Simulation summary

## half-Heusler CePdBi
r2SCAN+rVV10 results
isochoric molar heat capacity at 50 K: 39.9 J/(mol K)
isochoric molar heat capacity at 100 K: 62.7 J/(mol K)
isochoric molar heat capacity at 200 K: 71.4 J/(mol K)
isochoric molar heat capacity at 298 K: 73.2 J/(mol K)
isochoric molar heat capacity at 600 K: 74.4 J/(mol K)
isochoric molar heat capacity at 1000 K: 74.7 J/(mol K)

## orthorhombic NiCu4P2 (Cmcm)
PET-MAD, harmonic, at constant volume, on a structure that the potential relaxed and DFT didn't results
harmonic heat capacity at 298 K by a learned potential: 161.0 J/(mol K)

## stannite Cu2HgSnSe4 (I-42m)
r2SCAN, harmonic results
edge wavenumber ratio ν_high/ν_low for the first gap in the r2SCAN lattice vibration spectrum (1 in the absence of a gap): 1.14
zero-point vibrational energy (ZPVE) from the r2SCAN meta-GGA: 23.7 meV atom⁻¹
harmonic vibrational entropy at 298 K from r2SCAN: 335.2 J/(mol K)

## Ni3Sn2 alloyed with Cu at 6 of 12 Ni positions
r2SCAN results
volumetric change from elements to compound: -11.6 %
formation enthalpy ΔH_f: -0.169 eV/atom
signed distance to the convex hull of competing phases (negative if stable): 0.0055 eV/atom

## quartz (silica) (SiO2) (P3221)
PBEsol results
lowest ω_opt(Γ) (< 0 if imaginary): 121.4 cm⁻¹
basal-plane linear expansion coefficient α_⊥ at 300 K: 15.47 ppm/°C
α_c at 300 K: 11.39 ppm/°C
average Grüneisen parameter at 300 K: 0.665
heat capacity at constant pressure (300 K): 45.60 J/(mol K)
entropy at 298.15 K: 44.10 J/(mol K)
experimental value: linear thermal expansion coefficient 14.3 10⁻⁶/K (quartz, in the basal plane, 298 K), linear thermal expansion coefficient 6.8 10⁻⁶/K (along c, 293 K), Grüneisen parameter 0.667 (α-quartz, 293 K, from measured expansion, bulk modulus and heat capacity), heat capacity 44.43 J/(mol K) (alpha, 298 K), standard entropy 41.84 J/(mol K) (quartz, 298.15 K)

## monoclinic Sc8As4S3 (C2/m)
r2SCAN results
energy above hull (E_hull): 39 meV atom⁻¹
cohesive energy: 5.19 eV per atom
total DOS at the Fermi energy: 0.47 per eV per atom
band value of the electronic specific heat coefficient: 16.5 mJ/(mol K²)
mass density: 4.15 g/cm^3

## Ti2ZnN MAX phase
r2SCAN+rVV10, harmonic results
edge wavenumber ratio ν_high/ν_low for the first gap in the r2SCAN lattice vibration spectrum (1 in the absence of a gap): 1.06
zero-point vibrational energy (ZPVE) from the r2SCAN meta-GGA: 57.7 meV atom⁻¹
harmonic vibrational entropy at 298 K from r2SCAN: 89.6 J/(mol K)

## monoclinic Nb2O2F3 (C2/c)
r2SCAN results
V(300 K): 12.99 Å3/atom
ρ(300 K): 5.02 g/cm^3
static-lattice bulk modulus: 102 GPa
incompressibility at 0 K: 101 GPa
incompressibility at 300 K: 100 GPa
C_p(300 K): 141.4 J/(mol K)
experimental value: volume 12.79 Å³/atom (296 K, diffraction)

## Sr(OH)I (Pnma)
r2SCAN results
isochoric molar heat capacity at 50 K: 34.0 J/(mol K)
isochoric molar heat capacity at 100 K: 51.6 J/(mol K)
isochoric molar heat capacity at 200 K: 70.4 J/(mol K)
isochoric molar heat capacity at 298 K: 79.6 J/(mol K)
isochoric molar heat capacity at 600 K: 88.0 J/(mol K)
isochoric molar heat capacity at 1000 K: 91.2 J/(mol K)

## Nb2CoIrNi8 (P-4m2), -1.6% uniaxial strain along [100]
PBEsol+DMFT results
Sommerfeld constant: 121.8 mJ/(mol K²)

## AuGa2 alloyed with Pd at 3 of 7 Au positions
r2SCAN results
volumetric change from elements to compound: -0.335 %
formation enthalpy ΔH_f: -0.323 eV/atom
signed distance to the convex hull of competing phases (negative if stable): 0.0036 eV/atom

## monoclinic NaScAs2O7 (C2)
r2SCAN results
isochoric molar heat capacity at 50 K: 36 J/(mol K)
isochoric molar heat capacity at 100 K: 89 J/(mol K)
isochoric molar heat capacity at 200 K: 162 J/(mol K)
isochoric molar heat capacity at 298 K: 200 J/(mol K)
isochoric molar heat capacity at 600 K: 249 J/(mol K)
isochoric molar heat capacity at 1000 K: 264 J/(mol K)

## VGaFe2 (P4/mmm), on the lattice of VGaRu2
PBEsol+DMFT results
Sommerfeld constant: 6.188 mJ/(mol K²)

## orthorhombic C6H6CuN5 (Pmmn)
r2SCAN+rVV10 results
isochoric molar heat capacity at 50 K: 74 J/(mol K)
isochoric molar heat capacity at 100 K: 135 J/(mol K)
isochoric molar heat capacity at 200 K: 196 J/(mol K)
isochoric molar heat capacity at 298 K: 232 J/(mol K)
isochoric molar heat capacity at 600 K: 308 J/(mol K)
isochoric molar heat capacity at 1000 K: 364 J/(mol K)

## Cs2KMoF6 (Fm-3m)
r2SCAN+U results
isochoric molar heat capacity at 50 K: 94 J/(mol K)
isochoric molar heat capacity at 100 K: 154 J/(mol K)
isochoric molar heat capacity at 200 K: 205 J/(mol K)
isochoric molar heat capacity at 298 K: 225 J/(mol K)
isochoric molar heat capacity at 600 K: 243 J/(mol K)
isochoric molar heat capacity at 1000 K: 247 J/(mol K)

## orthorhombic Fr2CrAs2 (Ibam)
r2SCAN+rVV10 results
energy above hull (E_hull): 23 meV atom⁻¹
total DOS at the Fermi energy: 0.67 per eV per atom
band value of the electronic specific heat coefficient: 7.90 mJ/(mol K²)
mass density: 5.86 g/cm^3
formation enthalpy with spin-orbit coupling: -0.446 eV per atom